Compound	Space group	Case	Functional	Remark	Average volume per atom [Å³/atom]	experiment
ordered Si<sub>0.5</sub>Ge<sub>0.5</sub>	#187	-	PBEsol	-	21.4	-
Gd2W2O7	I41/a	-	r2SCAN+U	-	12.8	-
rhombohedral graphite (carbon)	#166	biaxially strained by -2.4% in the (0001) plane	GFN1-xTB (tight binding)	-	8.2	unstrained C (R-3m): volume = 8.74 Å³/atom (diffraction)
TlAgPuTe3	Cmcm	-	r2SCAN+rVV10	-	31.3	-
CdScAsS	#160	-	PBEsol	doubtful: it relaxed to a cell whose proportions differ from the given one's by over 8%	26.1	-
CaMg<sub>6</sub>MnO<sub>8</sub>	#123	-	r2SCAN+U	-	10.2	-
CaYbPI	#160	-	r2SCAN+rVV10	-	28.1	-
TaNbGaB	#8	-	HSE06	-	14.9	-
FeCu<sub>3</sub>C<sub>6</sub>N<sub>6</sub>	#162	-	PET-OMat-S (machine-learned potential)	-	17.3	-
tungsten digermanide (WGe<sub>2</sub>)	#139	biaxially strained by -2.4% in the (110) plane	MACE-MPA-0 (machine-learned potential)	-	14.9	-
MgRhP	P-62m	-	r²SCAN	-	14.5	-
CoPd<sub>3</sub>Pt<sub>4</sub>	#139	-	r²SCAN	-	14.8	-
Hf<sub>3</sub>NbNi<sub>2</sub>	#42	-	r²SCAN	-	17.1	-
PdOsS3	P-1	-	r2SCAN+rVV10	-	16.9	-
La<sub>2</sub>ZnHfO<sub>6</sub>	#148	-	r²SCAN	-	13.2	-
TlOCl	Pmmn	-	r2SCAN+rVV10	-	20.9	-
bismuth scandate (BiScO<sub>3</sub>)	#12	-	r²SCAN	-	14.3	BiScO3 (C2): volume = 13.73 Å³/atom (diffraction)
LaPtSi<sub>2</sub>	#63	-	r²SCAN	-	19.7	-
Li<sub>7</sub>CN<sub>2</sub>	#123	-	r²SCAN	-	14.4	-
Ti<sub>2</sub>Ag<sub>3</sub>	#12	-	EAM (force field)	-	17.6	-
Bi<sub>2</sub>SSe<sub>2</sub>	#62	-	PET-OMAD-S (machine-learned potential)	-	26.1	-
rhombohedral Bi	R-3m	-	r²SCAN	-	36.7	volume = 35.07 Å³/atom (78 K, diffraction)
CaP<sub>4</sub>O<sub>11</sub>	#64	-	r²SCAN	-	15.4	-
Sc<sub>2</sub>NbZn	#123	-	r2SCAN+SOC	-	19.5	-